First-principles data

AuGa2AlAs4 in I-42m by PBEsol -> density of states within about 0.2 eV of the Fermi level 0.439 states/eV per atom, elastic constant C11 69.18 GPa, elastic constant C12 71.14 GPa, elastic constant C13 62.77 GPa, elastic constant C33 105.0 GPa, elastic constant C44 24.29 GPa
Sm16Zn7AlSb32 in I-42m by r2SCAN+rVV10 -> density 7.51 g/cm³, energy above competing phases 4 meV/atom, states at Fermi level 0.30 per eV per atom
monoclinic rubidium tantalate, promethium-on-rubidium substitution, 4i site at (0.34, 0, 0.26), under the growth conditions most favorable for the defect by r2SCAN with HSE06 band edges (remark: further charges may be stable) -> formation energy with Fermi level at valence band top (charge +2) -6.54 eV
Sc4Pd2CuGa in R-3m by r²SCAN -> colour CIELAB (L*) 67, colour CIELAB (a*) 5, colour CIELAB (b*) 8, colour CIELAB (C*) 10
palmierite-type barium orthovanadate, vanadium monovacancy, under the most favorable growth conditions for the defect by r2SCAN with HSE06 band edges -> formation energy with Fermi level in mid gap 3.53 eV
ScMgCu2Ga2 in P-3m1 by r²SCAN -> volume 16 Å³/atom
ordered MgTe0.75S0.25 in Pmm2 by r2SCAN and r2SCAN+rVV10 (remark: signs depend on the cell's orientation) -> electrons' part of the Pockels coefficient (r13) -1.26 pm/V, electrons' part of the Pockels coefficient (r51) -1.26 pm/V, electrons' part of the Pockels coefficient (r42) 1.15 pm/V, electrons' part of the Pockels coefficient (r23) 1.15 pm/V, electrons' part of the Pockels coefficient (r33) -0.03 pm/V
Y3RhIr2ZnIn2 in Amm2 by r²SCAN -> nearest neighbours (Rh–Zn) 2.64 Å, nearest neighbours (Rh–In) 2.72 Å, nearest neighbours (Ir–Zn) 2.76 Å, nearest neighbours (Y–Ir) 2.93 Å, nearest neighbours (Y–Rh) 2.93 Å
Ba3ScB9O18 in P63/m by r2SCAN shifted to the HSE06 gap -> refractive index at long wavelengths 1.67, electronic permittivity 2.79, refractive index at 589 nm 1.69, birefringence at long wavelengths 0.081, birefringence at 589 nm 0.083, Abbe number 70
Sr2AuN in R-3m by r²SCAN -> nearest neighbours (Sr–N) 2.62 Å, nearest neighbours (Sr–Au) 3.26 Å
CuBSeS in I212121 by r²SCAN -> electron mass (along b) 0.39 m_e, electron mass (along c) 0.44 m_e, electron mass (along a) 0.50 m_e
CClN in I4mm, external pressure of 1.5 GPa by vdW-DF3-opt2 -> volume 20 Å³/atom [measured: CClN (Pmmn) at ambient pressure: volume 21.63 Å³/atom (diffraction)]
Ba4Pt3Ge in Pmm2 by r²SCAN -> plasma frequency 2.20 eV, rms Fermi velocity 3.78 ×10⁵ m/s, resistivity times mean free path 44.1 ×10⁻¹⁶ Ω m², lowest plasma frequency 1.14 eV, highest plasma frequency 3.12 eV, resistivity times mean free path along best axis 23.1 ×10⁻¹⁶ Ω m²
Ti3Ni2Zn in P4/mmm by r²SCAN -> magnetic moment 0.0 μB/atom
Hf2TiN2 in C2/m, dilute Bi solute by r²SCAN (remark: it replaces Hf) -> heat of solution at saturation 4.94 eV, change of volume 10.0 Å³ per solute atom
SrPtGeSi2 in I4mm by r²SCAN -> electrons per atom (filled shells, Si 3p) 2.8, band centre from the Fermi level (filled shells, Si 3p) -3.92 eV
dicopper oxide in Pn-3m, pair made of a zinc-on-copper substitution and an oxygen monovacancy by r²SCAN -> transition level above valence band (+1/0) 0.63 eV, transition level above valence band (0/-1) 0.95 eV
PtPd2In in P4/mmm by PBEsol -> volume 16 Å³/atom
Hf3Co4As4 in Pm by r²SCAN -> mean Bader basin volume (Hf) 13.4 Å³, mean Bader basin volume (Co) 13.0 Å³, mean Bader basin volume (As) 19.9 Å³
Ag2B2SeS3 in C2, (30-1) surface, ending in S over Ag2B2SeS by r²SCAN -> outer atoms move out from slab middle (S) 0.28 Å
La2NiRhZn4 (001) surface in Amm2, a half layer of La termination above 2 Zn and Ni and, on the other side, a half layer of La termination above La, 2 Zn and Rh by r²SCAN -> mean surface energy 1.14 J/m², mean tensile surface stress averaged over directions 1.2 N/m
Ba2BiInSe5 in Cmc21, structure relaxed with r2SCAN+rVV10 by HSE06 with spin-orbit coupling -> calculated band gap 1.6 eV [measured: band gap 1.4 eV]
MgAl2S4/PtTeSe bilayer by r2SCAN+rVV10 -> binding energy 13.14 meV/Å², spacing 3.487 Å, interface dipole -0.175 eV
tetragonal barium acetylide in I4/mmm by HSE06 -> calculated band gap 2.9 eV